Formula  Space group  System  Functional  Remark  Result  expt.
trigonal MgZnSe2  No. 156  -  PET-OMAD-S (machine-learned potential)  -  shear modulus (Hill average) 17.71 GPa; Young's modulus (Hill average) 47.81 GPa; elastic constant C11 78.49 GPa; elastic constant C12 43.62 GPa; elastic constant C13 35.54 GPa; elastic constant C33 92.76 GPa  -
(11-20) rhombohedral InAlP2 surface  No. 160  film thickness 6.0 Å  LDA  -  surface ionization energy 5.65 eV  -
monoclinic Rb3MnO3  No. 12  double counting: following, kelvin: 600  PBEsol+DMFT at 600 K, paramagnetic  -  gap of the paramagnet by DMFT 0.9 eV; paramagnet's largest lasting local moment along one axis by DMFT 3.8 μB; largest instantaneous local moment along one axis by DMFT 3.92 μB  -
Rh3PbSn2  P6/mmm  -  r²SCAN  -  formation energy -0.40 eV per atom  -
rhombohedral Th2CN  No. 166  -  r2SCAN, at 300 K with vibrations  -  volume at 300 K with vibrations by r2SCAN 18.53 Å³ per atom  -
hexagonal RbPaSe3  No. 194  -  r2SCAN+rVV10  -  density 5.38 g/cm³; energy above competing phases 59 meV/atom; cohesive energy 4.69 eV/atom  -
InHfS4Cl  Pmmn  -  r2SCAN+rVV10  -  net magnetic moment 0.00 μB per atom  -
rhombohedral Li3YCrN3  No. 148  -  r²SCAN  -  density 4.00 g/cm³; cohesive energy 4.29 eV/atom  -
tetragonal Cd3MnTe4  No. 121  -  r2SCAN+rVV10  -  density 5.56 g/cm³; energy above competing phases 7 meV/atom; cohesive energy 2.70 eV/atom  -
rhombohedral Ta3Mo2C4  No. 166  -  r2SCAN+rVV10  -  net magnetic moment 0.00 μB per atom  -
rhombohedral HgZnS2  No. 160  -  PET-OMAD-S (machine-learned potential)  without LO-TO splitting  highest zone-center phonon frequency 323 cm⁻¹  -
zinc-blende CdS  F-43m  -  PBEsol  doubtful  mean linear thermal expansion coefficient at 300 K 3.467 10⁻⁶/K  CdS (P63mc): linear thermal expansion coefficient = 4.2 10⁻⁶/K (300 to 343 K)
cubic Cs3KH4  No. 221  -  LDA  doubtful  mean electronic relative permittivity 3.459; long-wavelength refractive index (mean over directions) 1.860  -
cubic CsHgF3  No. 221  lattice parameters set to CsCdF3 values  HSE06@PBE  -  calculated smallest direct gap 5.492 eV  -
monoclinic HgIr2O6  No. 12  -  r²SCAN  -  net magnetic moment 0.00 μB per atom  -
tetragonal Ca3La3Sb4  No. 129  -  r²SCAN  -  lead of parallel spins over the best other order 38 meV per magnetic atom  -
CoMnPN3  Cm  -  r2SCAN+rVV10  -  volume 10.5 Å³ per atom  -
monoclinic CrTi2Te4  No. 12  -  r2SCAN+rVV10  -  density 6.29 g/cm³; energy above competing phases -8 meV/atom; cohesive energy 4.12 eV/atom; states at Fermi level 0.25 per eV per atom  -
PdAlSi  F-43m  wavelength: 633, thickness: 10  PBEsol, for the best-conducting or the mean polarisation  -  energy of the lowest plasmon for the best-conducting or the mean polarisation 17.69 eV  -
tetragonal NaHgI  No. 129  -  r2SCAN+rVV10  -  density 6.17 g/cm³; cohesive energy 1.99 eV/atom; states at Fermi level 0.107 per eV per atom  -
cadmium telluride  -  (001) plane strained biaxially by +3%  PBEsol  -  lowest optical phonon at the zone centre (negative if imaginary) 134.2 cm⁻¹; mean lattice thermal conductivity at 300 K 6.243 W/(m K); lattice thermal conductivity across the c axis at 300 K 6.431 W/(m K); lattice thermal conductivity along the c axis at 300 K 5.866 W/(m K); mean lattice thermal conductivity at 300 K with a single isotope of each element 6.371 W/(m K)  unstrained CdTe (F-43m): thermal conductivity = 6.28 W/(m K), thermal conductivity = 0.06 W/(cm K) (298 K, approximate value)
orthorhombic potassium metatitanate  No. 63  -  r²SCAN  -  calculated band gap 3.98 eV  -
monoclinic Li5V3O8  No. 15  -  r2SCAN+U  -  calculated least direct gap 1.01 eV  -
cubic dicobalt phosphide  No. 225  spin polarization neglected  r²SCAN  -  volume 11.1 Å³ per atom  Co2P (Pnma): volume = 10.92 Å³/atom (diffraction)
LaMgCo4  F-43m  -  PBE  -  density 7.22 g/cm³; energy above competing phases 57 meV/atom; cohesive energy 4.31 eV/atom; states at Fermi level 1.69 per eV per atom  -
cubic Mn3Ni2Si  No. 227  -  r²SCAN  -  calculated band gap 0.00 eV  -
hexagonal Y4Cu5Ge3  No. 187  -  r²SCAN  -  formation energy -0.62 eV per atom  -
tetragonal AlBAs2  No. 115  +1% uniaxial deformation along [100], cell otherwise fixed  optB88-vdW  -  calculated band gap 0.60 eV  -
orthorhombic hafnium oxide  No. 29  -  GW (G0W0 from PBE)  -  calculated band gap 6.02 eV  HfO2 (monoclinic, P21/c): band gap = 5.7 eV
LiSc(SO4)2  P-4  -  HSE06  -  calculated band gap 6.49 eV  -
Ba4Bi3  I-43d  -  a learned potential, Reuss's bound at 300 K, on a structure that the potential relaxed and DFT didn't  -  Reuss bulk modulus at 300 K by a learned potential 27.1 GPa  -
B2 ruthenium monosilicide  -  -  r²SCAN  -  Drude plasma energy (mean over directions) 5.774 eV; resistivity times mean free path, ρλ (mean over directions) 17.75 10⁻¹⁶ Ω m²  -